Simulation summary

KSr2Cu2 in P-6m2, no. 187 by DFT (PBEsol) -> electron-phonon resistivity at 300 K 9 micro-ohm cm
LuPd2Pt in P4/mmm, no. 123 by DFT (r2SCAN) -> electron-phonon resistivity at 300 K 9 micro-ohm cm
HfTiC2 in P4/nmm by DFT (PBEsol) -> electron-phonon resistivity at 300 K 20 micro-ohm cm
LaNi in Cmcm, no. 63 by DFT (PBEsol) -> electron-phonon resistivity at 300 K 34 micro-ohm cm
rocksalt titanium mononitride, -1.2% axial strain in the [110] direction by DFT (PBEsol) -> electron-phonon resistivity at 300 K 14 micro-ohm cm; vs observed: unstrained TiN (fcc, Fm-3m): resistivity 21.7 μΩ cm (293 K)
ruthenium oxide in P42/mnm, no. 136, 1.5 GPa by DFT (PBEsol) -> electron-phonon resistivity at 300 K 39 micro-ohm cm; vs observed: RuO2 (P42/mnm) at ambient pressure: resistivity 35.2 μΩ cm (295 K)
SrCuH3 in Pm-3m, no. 221 by DFT (PBEsol) -> electron-phonon resistivity at 300 K 48 micro-ohm cm
Li2Pt in P-3m1 by DFT (r2SCAN) -> electron-phonon resistivity at 300 K 6 micro-ohm cm
HfZrN2 in P-6m2, no. 187 by DFT (PBEsol) -> electron-phonon resistivity at 300 K 15 micro-ohm cm
anti-CdI2-type disilver fluoride, -1% axial strain in the [1-100] direction by DFT (PBEsol) -> electron-phonon resistivity at 300 K 14 micro-ohm cm; vs observed: unstrained Ag2F (P-3m1): resistivity 90.9 μΩ cm (in the basal plane, 295 K, conductivity, along metallic layers)
CaCd in Pm-3m, no. 221, in the SrCd lattice by DFT (PBEsol) -> electron-phonon resistivity at 300 K 17 micro-ohm cm
hcp magnesium metal by DFT (r2SCAN) -> electron-phonon resistivity at 300 K 4 micro-ohm cm; vs observed: resistivity 4.5 μΩ cm (298 K, 99.8% Mg)
fcc niobium dihydride, +2.4% axial strain in the [001] direction by DFT (r2SCAN) -> electron-phonon resistivity at 300 K 14 micro-ohm cm
LiNiZnSi in F-43m, no. 216 by DFT (PBEsol) -> electron-phonon resistivity at 300 K 8 micro-ohm cm
TaNbC in P3m1, 1 + 1 superlattice by DFT (PBEsol) -> electron-phonon resistivity at 300 K 21 micro-ohm cm
AlB2-type magnesium diboride, (11-20) in-plane biaxial strain of -0.8% by DFT (r2SCAN) -> electron-phonon resistivity at 300 K 6 micro-ohm cm; vs observed: unstrained MgB2 (P6/mmm): resistivity 16 μΩ cm (single crystal, 270 K, approximate)